Computed values

DFT-r2SCAN predicts that Ag6RuF12 (R-3, rhombohedral) has an E_hull of 12 meV per atom, an energy of cohesion of 3.26 eV/atom and a mass density of 5.65 g/cm³. DFT-r2SCAN predicts that the (001) surface of Ba4Y2Cu6O13 (Pmmm) (ending in 2 Cu over 4 O and, on the other side, ending in 2 Ba over O) has a γ_avg of 0.92 J m⁻² and an average isotropic surface stress (positive = tensile) of 1.7 N/m. DFT-r2SCAN gives ZrCuZn11 (C2/m, monoclinic) an interband imaginary permittivity ε″ at 3 eV of 27 and an interband imaginary permittivity ε″ at 5 eV of 5.9. HSE06 + spin-orbit coupling gives free holes in Rb3AlO3 (C2/m, monoclinic) (remark: The holes are so heavy that they may hop rather than move in bands, which the calculation assumes) a Seebeck coefficient S at T = 600 K and doping concentration 1e+18 cm⁻³ of 804 uV/K, a Seebeck coefficient S at T = 600 K and doping concentration 1e+19 cm⁻³ of 606 uV/K, a Seebeck coefficient S at T = 600 K and doping concentration 1e+20 cm⁻³ of 408 uV/K and a Seebeck coefficient S at T = 600 K and doping concentration 1e+21 cm⁻³ of 216 uV/K. DFT-r2SCAN gives BaCaLaSbO6 (P-1) a modulus of rigidity of 47.1 GPa, a modulus of elasticity in tension of 126 GPa, a lateral contraction ratio ν of 0.34, a mass density of 5.82 g/cm³, a bulk modulus under hydrostatic loading of 127 GPa and a universal anisotropy of 0.86. r2SCAN+rVV10 with HSE06 band edges gives an As interstitial (As_{i}) in orpiment (diarsenic trisulfide) (remark: further charges may be stable; From another starting structure this defect rearranged the whole cell, so a lower form exists, its energies are upper limits, and its levels may be wrong) a ZPL (e⁻ capture at q = +2) of 1.90 eV, a structural relaxation energy after a defect of charge +2 captures an electron of 0.55 eV, an emission peak energy for radiative electron capture in charge state +2 of 1.35 eV and a spectral width of the emission at T = 300 K (e⁻ capture, initial q = +2) of 0.40 eV. r2SCAN+rVV10 shifted to the HSE06 gap gives C8H8BrNO4S (P-1) a direct absorption edge (α = 1 μm⁻¹) of 4.81 eV, a theoretical E_onset − Eg of 0.13 eV, a direct absorption edge (α = 10 μm⁻¹) of 4.83 eV, a direct absorption coefficient at 589 nm of 0.00 per μm and a maximum theoretical PV efficiency for a 0.5-micrometer-thick absorber (direct absorption only) of 0.0 %. r2SCAN+U predicts that Mg2NbMoO6 (R3, rhombohedral) has an E_hull of 30 meV per atom and a mass density of 4.99 g/cm³. DFT-HSE06 predicts that Sm2Te3 (samarium sesquitelluride) (Pnma, orthorhombic) (remark: 4f levels left out) has a theoretical E_gap of 0.45 eV. Experiment gives it a band gap of 0.7 eV. r2SCAN+rVV10 with HSE06 band edges gives Te vacancy in MgHg2Te3 (Cmc21) (site 8b at 0.16 0.33 0.87, in the growth that favours it most) (remark: further charges may be stable) a defect formation energy at mid-gap of 1.31 eV. DFT-r2SCAN gives SnSiO4 (I-4) a bulk modulus K of 20 GPa. DFT-PBEsol gives NaLi2TlI4 (Cmmm, orthorhombic) (remark: doubtful: two programs disagree under PBEsol) an average electron effective mass of 0.40 m_e.